Computed values

ordered Mg0.5Cd0.5 (space group P4/mmm) was studied in DFT-PBEsol, where its volume equals 20.6 Å³/atom. Experimentally, Mg0.5Cd0.5 (Pmma) has a volume of 21.31 Å³/atom (diffraction).

Ge3Si (space group P3m1) was studied in GFN1-xTB (tight binding), where its volume equals 23.7 Å³/atom.

MgAlON (space group Pca2_1) was studied in DFT-r2SCAN, where its volume equals 11.1 Å³/atom.

Y2RhSi3 (space group Fmmm) was studied in DFT-r2SCAN, where its volume equals 19.3 Å³/atom.

Within DFT-r2SCAN, a random alloy of Sc5Si2.25Ga0.75 (space group P6_3/mcm) is found to have a volume of 20.0 Å³/atom.

MoCuNi2 (space group I4/mmm) was studied in rev-vdW-DF2, where its volume equals 12.0 Å³/atom.

Within r²SCAN+rVV10, Ba5Sb3 (space group P6_3/mcm) is found to have a volume of 42.5 Å³/atom.

Within r²SCAN+rVV10, RbIn2PaBr8 (space group P2/m) is found to have a volume of 37.5 Å³/atom.